DFT results

| formula | space group | theory | result | experimental value |
|---|---|---|---|---|
| CuAgAu2 | I4/mmm | r²SCAN | energy above the convex hull 45 meV/atom; cohesive energy per atom 3.43 eV per atom; total DOS at the Fermi energy 0.26 per eV per atom; γ_bare 2.44 mJ/(mol K²); calculated density 14.65 g/cm³; ΔH_f (incl. SOC) -0.031 eV per atom | - |
| LaSc3 | Imm2 | r²SCAN | energy above the convex hull 98 meV/atom; cohesive energy per atom 3.91 eV per atom; total DOS at the Fermi energy 1.45 per eV per atom; γ_bare 13.68 mJ/(mol K²); calculated density 4.11 g/cm³ | - |
| Hf3Mn2Ga | P4/mmm | r²SCAN | energy above the convex hull 142 meV/atom; cohesive energy per atom 4.92 eV per atom; total DOS at the Fermi energy 0.49 per eV per atom; γ_bare 6.96 mJ/(mol K²); calculated density 12 g/cm³; ΔH_f (incl. SOC) -0.196 eV per atom | - |
| CoCu3Pt | Cm | PBEsol+DMFT | γ 60.25 mJ/(mol K²) | - |
| NiPd3 | Cmmm | PBEsol+DMFT | γ 20.092 mJ/(mol K²) | - |
| scheelite-type YVO4 | I41/a | r²SCAN | constant-volume heat capacity (Cv, 50 K) 12.6 J/(mol K); constant-volume heat capacity (Cv, 100 K) 44.4 J/(mol K); constant-volume heat capacity (Cv, 200 K) 87.6 J/(mol K); constant-volume heat capacity (Cv, 298 K) 110.4 J/(mol K); constant-volume heat capacity (Cv, 600 K) 136.2 J/(mol K); constant-volume heat capacity (Cv, 1000 K) 144.6 J/(mol K) | YVO4 (I41/amd): heat capacity 104 J/(mol K) (single crystal, 300 K) |
| Sc3Y | Pmm2 | r²SCAN | energy above the convex hull 38 meV/atom; cohesive energy per atom 4.01 eV per atom; total DOS at the Fermi energy 0.88 per eV per atom; γ_bare 8.28 mJ/(mol K²); calculated density 3.43 g/cm³ | - |
| Co2VGe | P63/mmc | r²SCAN | energy above the convex hull 163 meV/atom; cohesive energy per atom 4.62 eV per atom; total DOS at the Fermi energy 0.45 per eV per atom; γ_bare 4.24 mJ/(mol K²); calculated density 8.22 g/cm³ | - |
| CoTiZr4 | P4/mcc | r²SCAN | energy above the convex hull 136 meV/atom; cohesive energy per atom 5.36 eV per atom; total DOS at the Fermi energy 0.94 per eV per atom; γ_bare 13.32 mJ/(mol K²); calculated density 6.48 g/cm³ | - |
| Mg2Si | Fm-3m | r²SCAN, quasi-harmonic to first order, at constant pressure, with the electrons' part, if any | r2SCAN isobaric heat capacity at 300 K 68.4 J/(mol K) | heat capacity 68.01 J/(mol K) (300 K) |
| Al2CaPt2 | I4/mmm | r²SCAN | energy above the convex hull 0.0 meV/atom; cohesive energy per atom 5.23 eV per atom; total DOS at the Fermi energy 0.39 per eV per atom; γ_bare 4.60 mJ/(mol K²); calculated density 8.59 g/cm³; ΔH_f (incl. SOC) -1.089 eV per atom | - |
| PtAgSn2 | P-3m1 | r²SCAN | energy above the convex hull 49 meV/atom; cohesive energy per atom 4.05 eV per atom; total DOS at the Fermi energy 0.36 per eV per atom; γ_bare 3.36 mJ/(mol K²); calculated density 10.3 g/cm³; ΔH_f (incl. SOC) -0.264 eV per atom | - |
| Ba4O4Rb | I4/m | a learned potential, quasi-harmonic to first order, at constant pressure, without any electrons' part, on a structure that the potential relaxed and DFT didn't | constant-pressure heat capacity at 300 K from a machine-learning potential 216.0 J/(mol K) | - |
| MnTi2V3 | R-3m | r²SCAN | energy above the convex hull 40 meV/atom; cohesive energy per atom 4.48 eV per atom; total DOS at the Fermi energy 1.15 per eV per atom; γ_bare 16.26 mJ/(mol K²); calculated density 5.94 g/cm³ | - |
| B2HoRu2 | Fddd | r²SCAN, harmonic, at constant volume | harmonic heat capacity at 298 K by r2SCAN 100.0 J/(mol K) | - |
| C2LaRu | Cmcm | r²SCAN | energy above the convex hull 26 meV/atom; cohesive energy per atom 6.63 eV per atom; total DOS at the Fermi energy 0.51 per eV per atom; γ_bare 4.84 mJ/(mol K²); calculated density 7.64 g/cm³ | - |
| Mo2O8Ta | Cm | r²SCAN+U | constant-volume heat capacity (Cv, 50 K) 41 J/(mol K); constant-volume heat capacity (Cv, 100 K) 98 J/(mol K); constant-volume heat capacity (Cv, 200 K) 167 J/(mol K); constant-volume heat capacity (Cv, 298 K) 204 J/(mol K); constant-volume heat capacity (Cv, 600 K) 249 J/(mol K); constant-volume heat capacity (Cv, 1000 K) 264 J/(mol K) | - |
| CmZnAl3 | I4mm | r²SCAN | energy above the convex hull 10 meV/atom; cohesive energy per atom 3.57 eV per atom; total DOS at the Fermi energy 0.35 per eV per atom; γ_bare 0.99 ×10⁻⁴ k_B/K per atom; calculated density 6.84 g/cm³; total moment μ_tot 0.00 μB per formula unit | - |
| NiY2Zn5 | Cmcm | r²SCAN | energy above the convex hull 76 meV/atom; cohesive energy per atom 2.88 eV per atom; total DOS at the Fermi energy 0.47 per eV per atom; γ_bare 8.88 mJ/(mol K²); calculated density 6.53 g/cm³ | - |
| Al8FeIr2 | Immm | r²SCAN | energy above the convex hull 42 meV/atom; cohesive energy per atom 4.90 eV per atom; total DOS at the Fermi energy 0.17 per eV per atom; γ_bare 4.5 mJ/(mol K²); calculated density 6.76 g/cm³; ΔH_f (incl. SOC) -0.559 eV per atom | - |
| CuPd | R-3m | PET-OMAD-S (machine-learned potential) | average linear thermal expansion coefficient at 300 K 13.04 ppm/°C; basal-plane linear expansion coefficient α_⊥ at 300 K 12.44 ppm/°C; linear thermal expansivity along c at 300 K 14.23 ppm/°C; Grüneisen constant γ at 300 K 2.239; heat capacity at 300 K under constant pressure 48.68 J/(mol K); entropy (298.15 K) 68.88 J/(mol K) | - |
| nickel(II) sulfate (NiSO4) | Pmn21 | r²SCAN+U | S_vib(50 K) 4.2 J/(mol K); S_vib(100 K) 20.4 J/(mol K); S_vib(200 K) 60.0 J/(mol K); S_vib(298 K) 94.2 J/(mol K); S_vib(600 K) 174.0 J/(mol K); S_vib(1000 K) 243.0 J/(mol K) | NiSO4 (Cmcm): standard entropy 92 J/(mol K) (298.15 K) |
| Cu3K5O4 | P-1 | r²SCAN+U, harmonic | high-to-low edge ratio of the lowest vibrational band gap in r2SCAN with a Hubbard U correction (1 if no gap exists) 1.03; zero-point energy (r2SCAN+U) 40.4 meV/atom; S_vib (298 K, r2SCAN+U) 386 J/(mol K) | - |
| Al2Mg3Y2 | Cmmm | r²SCAN | energy above the convex hull 54 meV/atom; cohesive energy per atom 3.20 eV per atom; total DOS at the Fermi energy 0.47 per eV per atom; γ_bare 7.84 mJ/(mol K²); calculated density 3.03 g/cm³ | - |
| As2CoMn | Pnnm | r²SCAN | energy above the convex hull 60 meV/atom; cohesive energy per atom 3.70 eV per atom; total DOS at the Fermi energy 0.35 per eV per atom; γ_bare 3.28 mJ/(mol K²); calculated density 7.05 g/cm³ | - |
| Co2Ga9 | P21/c | r²SCAN | energy above the convex hull 29 meV/atom; cohesive energy per atom 3.29 eV per atom; total DOS at the Fermi energy 0.23 per eV per atom; γ_bare 6.1 mJ/(mol K²); calculated density 7.43 g/cm³ | - |
| CuIO2Sr2 | R-3m | r²SCAN | lowest ω_opt(Γ) (< 0 if imaginary) 53.75 cm⁻¹; average linear thermal expansion coefficient at 300 K 11.32 ppm/°C; Grüneisen constant γ at 300 K 1.102; heat capacity at 300 K under constant pressure 134.22 J/(mol K); entropy (298.15 K) 199.20 J/(mol K) | - |
| Nb4GeSiN2 | P-6m2 | PBEsol+DMFT | γ 9.160 mJ/(mol K²) | - |
| Au2Pd | Fmmm | PBEsol+DMFT | γ 2.001 mJ/(mol K²) | - |
| Pd5GaTe | P4/mmm | r²SCAN | energy above the convex hull 21 meV/atom; cohesive energy per atom 4.08 eV per atom; total DOS at the Fermi energy 0.47 per eV per atom; γ_bare 7.77 mJ/(mol K²); calculated density 10.32 g/cm³; ΔH_f (incl. SOC) -0.409 eV per atom | - |
| CuN4Na2O12 | P21/c | r²SCAN | S_vib(50 K) 51 J/(mol K); S_vib(100 K) 148 J/(mol K); S_vib(200 K) 300 J/(mol K); S_vib(298 K) 412 J/(mol K); S_vib(600 K) 656 J/(mol K); S_vib(1000 K) 870 J/(mol K) | - |
| Ca2MgIr3 | P63/mmc | r²SCAN | energy above the convex hull 29 meV/atom; cohesive energy per atom 4.99 eV per atom; total DOS at the Fermi energy 0.90 per eV per atom; γ_bare 12.78 mJ/(mol K²); calculated density 10.19 g/cm³; ΔH_f (incl. SOC) -0.463 eV per atom | - |